DFT results

Compound; Space group; System; Functional; Remark; Result; experiment
hexagonal BaCuBi; P6̄m2, no. 187; -; PET-OMAD-S (machine-learned potential); -; frequency of the lowest Γ-point optical mode (negative values denote imaginary frequencies) 66.65 cm-1; -
Sr0.5Ca0.5Zr0.75Hf0.25O3/SrTi0.75Ge0.25O3 on Ba0.5Pb0.5TiO3(001); -; -; a dielectric-dependent hybrid+SOC; -; "VBM of Sr₀.₅Ca₀.₅Zr₀.₇₅Hf₀.₂₅O₃ relative to SrTi₀.₇₅Ge₀.₂₅O₃ -0.737 eV; calculated energy gap of Sr₀.₅Ca₀.₅Zr₀.₇₅Hf₀.₂₅O₃ 6.02 eV; calculated energy gap of SrTi₀.₇₅Ge₀.₂₅O₃ 3.48 eV"; -
BiAlO3; R-3; -; r2SCAN+rVV10; -; "hole effective mass in the ab plane 1.5 mₑ; c-axis hole effective mass 5.3 mₑ"; -
tetragonal Co₄Ir; I4/m, no. 87; -; r2SCAN; -; cell volume per atom 11.8 A^3/atom; -
tetragonal YScV₂O₈; I4̄m2, no. 119; -; r2SCAN; -; "elastic constant C11 258 GPa; elastic constant C12 64.1 GPa; elastic constant C13 97.6 GPa; elastic constant C33 321 GPa; elastic constant C44 44.5 GPa; elastic constant C66 24.6 GPa"; -
hexagonal LaHPo; P6̄m2, no. 187; missing La atom; r2SCAN with HSE06 band edges; -; "ZPL energy for electron capture by the +1 charge state 1.59 eV; Franck–Condon relaxation energy on electron trapping by the +1 charge state 1.01 eV"; -
cinnabar-type mercury(II) selenide; -; -; r2SCAN+D4; -; heat of formation -0.26 eV per atom; HgSe (F-43m): formation enthalpy = -46 kJ/mol (298 K, thermochemical tables)
cubic CaTl₃; Pm3̄m, no. 221; -; r2SCAN; metallic, and in good metals electrons carry most of the heat; "K/G 2.42; longitudinal elastic wave velocity (v_l) 2.44 km/s; shear sound velocity 1.26 km/s; mean sound speed 1.41 km/s; Debye temperature θ_D 138 K; minimum phonon thermal conductivity 0.30 W/mK"; -
BaSr2AlO4F; I4/mcm; Ba vacancy; r2SCAN with HSE06 band edges; -; "no. of unpaired electrons for defect charge 0 0.00; no. of unpaired electrons for defect charge -1 1; no. of unpaired electrons for defect charge -2 0.00"; -
tetragonal ordered HgTe₀.₇₅S₀.₂₅; P4̄m2, no. 115; -; r2SCAN; -; "volumetric mass density 7.67 g/cm3; energy above the convex hull of competing phases 28 meV atom⁻¹; cohesive energy of the solid 1.63 eV per atom; DOS at E_F 0.01 per eV per atom"; -
cubic Cs₂TlScF₆; Fm3̄m, no. 225; -; r2SCAN; -; "electron effective mass m_n* (density of states) 3.3 mₑ; CB effective density of states at 300 K 1.5e+20 cm⁻³; splitting between the lowest and second-lowest conduction bands 0.25 eV; hole eff. mass 1.4 mₑ; hole density-of-states effective mass 3.2 mₑ; valence-band effective DOS at 300 K 1.4e+20 cm⁻³"; -
ullmannite-type IrSbSe; -; missing Ir atom; r2SCAN with HSE06 band edges; further charges may be stable; "(0/+1) CTL above the VBM 0.64 eV; (0/+1) CTL below the CBM 1.26 eV; (-1/0) CTL above the VBM 0.95 eV; (-1/0) CTL below the CBM 0.96 eV; (-2/-1) CTL above the VBM 1.08 eV; (-2/-1) CTL below the CBM 0.83 eV"; -
Ca5Au6Si4; Cm; -; r2SCAN; -; (ρλ)_max (worst transport axis) 124 ×10⁻¹⁶ Ω m²; -
orthorhombic CaMo₂O₄; Pmmn, no. 59; -; r2SCAN+U; -; "calculated derivative of the smallest direct gap with respect to ln V 1.09 eV; slope of ln(magnetic moment) vs. ln(volume) 0.54; bulk modulus B 109 GPa"; -
monoclinic NbSb₂(001) on top of bcc W(110); -; -; r2SCAN+rVV10; -; "work of separation 4.31 J/m^2; shortest interfacial contact distance 2.61 Å; ΔΦ (NbSb₂ relative to W) -1.25 eV"; -
Y2Cu2O2SeS; P4mm; -; r2SCAN shifted to the HSE06 gap; -; "n(E ⊥ c) at 589 nm 2.74; RI at 589 nm (along c) 2.59"; -
tetragonal Li₂LaTbO₂Se₂; P4mm, no. 99; -; r2SCAN; -; cell volume per atom 18.0 A^3/atom; -
Rb4MgBr6; R-3c; -; r2SCAN+rVV10; -; "∂E_g/∂p 144 meV/GPa; calculated dE_g/d ln V -2.45 eV; calculated derivative of the smallest direct gap with respect to ln V -2.19 eV; bulk modulus B 17.0 GPa"; -
Ba2PbCeO6; R-3; -; r2SCAN; -; "calculated minimum direct energy gap 2.50 eV; calculated energy gap including spin-orbit interaction 2.34 eV"; -
amorphous GeTe (atomic ratio Ge:Te = 41:59); -; -; r2SCAN+rVV10; a learned potential made the glass; specific mass 5.52 g/cm3; -
triclinic C₃₅H₃₃NO₄S; P1, no. 1; -; r2SCAN+rVV10; -; heat of formation -0.10 eV per atom; -
Ca2HgAs2; Cmc21; -; r2SCAN+rVV10; -; "modulus of elasticity in shear 28.1 GPa; modulus of elasticity 70.4 GPa; Poisson ratio 0.26; volumetric mass density 5.74 g/cm3; bulk modulus B 43.8 GPa; A^U 1.2"; -
orthorhombic Ca₂NiRhN₂; Pmmm, no. 47; -; r2SCAN; -; heat of formation -0.73 eV per atom; -
triclinic GaPSe₂S₂; P1, no. 1; -; r2SCAN+rVV10; -; "hole mass along an axis tilted 24° from [011] 0.55 mₑ; hole mass along an axis tilted 9° from [11̄1] 0.80 mₑ; hole mass along an axis tilted 24° from [111] 2.0 mₑ"; -